DFT results

Task: estimate the DFT-LDA result for Ta4TiN5 (space group P63/mmc, #194) (compare: mixture).
Answer: volume in LDA 10.13 Å³ per atom, formation energy in LDA -1.648 eV per atom and largest moment on an atom in LDA 0.00 μB

As measured, SnS (Fm-3m) has a volume of 24.39 Å³/atom (diffraction). As measured, SnS (Pnma) has a formation enthalpy of -101.8 kJ/mol (298 K).
Task: estimate the DFT-LDA result for rock-salt SnS (space group Fm-3m) (compare: structure).
Answer: volume in LDA 23.05 Å³ per atom and formation energy in LDA -0.462 eV per atom

Q: What does DFT-LDA give for Sn3Hf7O20 (space group Pc, #7) (compare: mixture)?
A: The volume in LDA is 11.29 Å³ per atom and the formation energy in LDA is -3.268 eV per atom.

Task: estimate the DFT-LDA result for Co5U2B4 (space group Fmmm, #69) (compare: mixture).
Answer: volume in LDA 10.48 Å³ per atom, formation energy in LDA -0.423 eV per atom and largest moment on an atom in LDA 0.79 μB